monoclinic Na3Fe2(PO4)3 (C2/c, monoclinic); HSE06; theoretical E_gap 3.9 eV
potassium chromium neptunium sulfide (K2Cr2NpS6) (C2/m, monoclinic); HSE06; theoretical E_gap 2.4 eV
cesium nickel phosphide (Cs2NiP2) (Cmcm, orthorhombic); HSE06; theoretical E_gap 1.6 eV
Bi1 Br1 S1 (P2_1/m, monoclinic); HSE06+D3; theoretical E_gap 2.2 eV; vs observed: Bi1 Br1 S1 (Pnma): band gap 1.95 eV (experimental value quoted from Springer Materials)
potassium cobalt oxide (K6Co2O5) (P4_2/mnm, tetragonal); HSE06; theoretical E_gap 2.8 eV
W0.111Mo0.889Se2 (P6_3/mmc, hexagonal), random mixed crystal; HSE06; theoretical E_gap 1.4 eV
Ag1 H4 Li3 Se4 (P2, monoclinic), on the lattice of NaLi3H4Se4; DD-r2SCANH; theoretical E_gap 4.4 eV
TaCuAl2 (P4/mmm); r2SCAN; theoretical E_gap 0.0 eV
BaSn2P2 (P42mc); HSE06; theoretical E_gap 1.4 eV
F1 Fr1 H1 O3 P1 (P-1, triclinic); r2SCAN; theoretical E_gap 5.7 eV
intermetallic Ti2NbSn (Cmcm, orthorhombic); PBEsol; theoretical E_gap 0.0 eV
YClIBr (C2); HSE06+D3; theoretical E_gap 4.4 eV
Au1 O6 Pd1 Te1 (C2/c, monoclinic); HSE06; theoretical E_gap 1.3 eV
C16H11BrO (P21/c), at 1 GPa; HSE06+D3; theoretical E_gap 2.6 eV
thallium vanadium chloride (TlVCl3) (P6_3/mmc, hexagonal); r2SCAN+U+rVV10; theoretical E_gap 2.8 eV
potassium beryllium antimonide (KBeSb) (P-6m2, hexagonal); LDA; theoretical E_gap 0.7 eV
Ag2BeSnTe4 (I-4); HSE06; theoretical E_gap 1.1 eV
Mo2NbRu2Cu (P4mm); HSE06; theoretical E_gap 0.0 eV
lithium titanium nitride (Li2TiN2) (P-3m1, trigonal); DD-r2SCANH; theoretical E_gap 1.9 eV
HfSn11O24 (Pmmm); HSE06; theoretical E_gap 3.1 eV
Br2 Cl1 Tl1 (Pnna, orthorhombic); r2SCAN+rVV10; theoretical E_gap 1.5 eV
calcium gold sulfide (CaAu2S2) (I4_1/amd, tetragonal); HSE06; theoretical E_gap 2.1 eV
magnesium titanium vanadium oxide (Mg30TiVO32) (P4/mmm, tetragonal); HSE06; theoretical E_gap 1.9 eV
Be2HgZn3O6 (P3m1); CAM-B3LYP; theoretical E_gap 4.1 eV
As1 La2 Ni2 Si1 (P-6m2, hexagonal); HSE06; theoretical E_gap 0.0 eV
C4H10Cl2N10Zn (C2/c, monoclinic); HSE06; theoretical E_gap 5.7 eV
calcium carbide (CaC2) (I4/mmm, tetragonal); HSE06; theoretical E_gap 2.5 eV
Ge1 In1 O3 (P-31m, trigonal); HSE06; theoretical E_gap 2.7 eV
barium palladium copper antimonide (Ba2PdCuSb2) (P-6m2, hexagonal); HSE06; theoretical E_gap 0.0 eV
half-Heusler HoNiSb; HSE06 (remark: 4f levels left out); theoretical E_gap 0.4 eV; vs observed: band gap 0.15 eV (thermal activation gap)
cesium cerium zirconium selenide (Cs2Ce2ZrSe6) (C2/m, monoclinic); HSE06; theoretical E_gap 2.5 eV
hafnium tungsten oxide (HfW2O8) (P-3m1, trigonal); Hartree-Fock; theoretical E_gap 13.4 eV